DFT results

1. Ni10SnSb in C2/m: GGA-PBEsol D(E) averaged from about 0.4 eV below to about 0.4 eV above EF 1.381 states/eV per atom, VRH shear modulus G 74.64 GPa, modulus of elasticity (Hill average) 199.6 GPa, highest Γ-point phonon frequency of the simulation cell 288.3 cm⁻¹, mixing energy relative to Ni5Sb and Ni5Sn in the Cmmm structure -0.459 meV/atom, νH 0.337
2. Ta2CoRu5 in I4/mmm: LDA D(E) averaged from about 0.4 eV below to about 0.4 eV above EF 1.059 states/eV per atom
3. orthorhombic iron monostannide in Cmmm: HSE D(E) averaged from about 0.4 eV below to about 0.4 eV above EF 0.327 states/eV per atom, electron spin polarization in an energy window around EF 2.21 %, largest single-site spin moment (m_max) 3.012 μ_B; vs expt.: FeSn (hexagonal kagome (CoSn type), P6/mmm): ordered moment 1.85 μB (for Fe, 100 K)
4. orthorhombic SnCu2SeTe2 in Cmc21, in the Cu2GeSeTe2 lattice: LDA D(E) averaged from about 0.4 eV below to about 0.4 eV above EF 0.299 states/eV per atom
5. Co4BC in Fdd2: r²SCAN D(E) averaged from about 0.4 eV below to about 0.4 eV above EF 0.995 states/eV per atom
6. orthorhombic Ti2CaO4 in Cmcm, Ni dopant on a Ti site (Ni_Ti), 1/12 substitution: HSE (remark: doubtful: the cell isn't fully relaxed) D(E) averaged from about 0.4 eV below to about 0.4 eV above EF 0.028 states/eV per atom, electron spin polarization in an energy window around EF -23.22 %, total magnetization of the cell 4 μ_B, largest single-site spin moment (m_max) 1.724 μ_B
7. orthorhombic YLaC4 in Cmmm: HSE D(E) averaged from about 0.4 eV below to about 0.4 eV above EF 0.258 states/eV per atom, highest Γ-point phonon frequency of the simulation cell 1752 cm⁻¹, mixing energy relative to YC2 and LaC2 in the I4/mmm structure 48.10 meV/atom
8. hexagonal AlCoPu in P-62m, In dopant on an Al site (In_Al), 16.7% In-doped: r²SCAN (remark: doubtful) D(E) averaged from about 0.4 eV below to about 0.4 eV above EF 1.194 states/eV per atom, electron spin polarization in an energy window around EF 50.23 %, total magnetization of the cell 26.56 μ_B, largest single-site spin moment (m_max) 5.084 μ_B
9. monoclinic NiRh2Co5 in Cm: HSE D(E) averaged from about 0.4 eV below to about 0.4 eV above EF 0.431 states/eV per atom, electron spin polarization in an energy window around EF -41.51 %, largest single-site spin moment (m_max) 2.142 μ_B
10. MgZrRuRh in P4mm, Cu substituting for Mg, 1 in 8: GGA-PBEsol D(E) averaged from about 0.4 eV below to about 0.4 eV above EF 0.539 states/eV per atom
11. monoclinic In2AgAu6Sb in Cm, Pb dopant on an In site (Pb_In) (10-fold site), 1/6 substitution: mBEEF D(E) averaged from about 0.4 eV below to about 0.4 eV above EF 0.297 states/eV per atom
12. rhombohedral Bi6OsO12 in R-3: GGA-PBEsol D(E) averaged from about 0.4 eV below to about 0.4 eV above EF 0.317 states/eV per atom
13. hexagonal vanadium diboride, neutral N at an interstitial site (N_i), periodic cell with 24 atoms: GGA-PBEsol D(E) averaged from about 0.4 eV below to about 0.4 eV above EF 0.393 states/eV per atom
14. rhombohedral V3Zr4N7 in R3m, S dopant on a N site (S_N) (site 7 of 7), 4.76% S-doped: GGA-PBEsol (remark: doubtful: a reported test of magnetic order or of stability may not show what is said of it) D(E) averaged from about 0.4 eV below to about 0.4 eV above EF 0.523 states/eV per atom
15. orthorhombic Ta2TiZrN4 in Pmm2, -1% biaxial strain in the (001) plane, indexed on the ordered cell: GGA-PBEsol D(E) averaged from about 0.4 eV below to about 0.4 eV above EF 0.359 states/eV per atom
16. monoclinic Zn4Au4CdMgBa2 in C2/m: vdW-DF2 D(E) averaged from about 0.4 eV below to about 0.4 eV above EF 0.438 states/eV per atom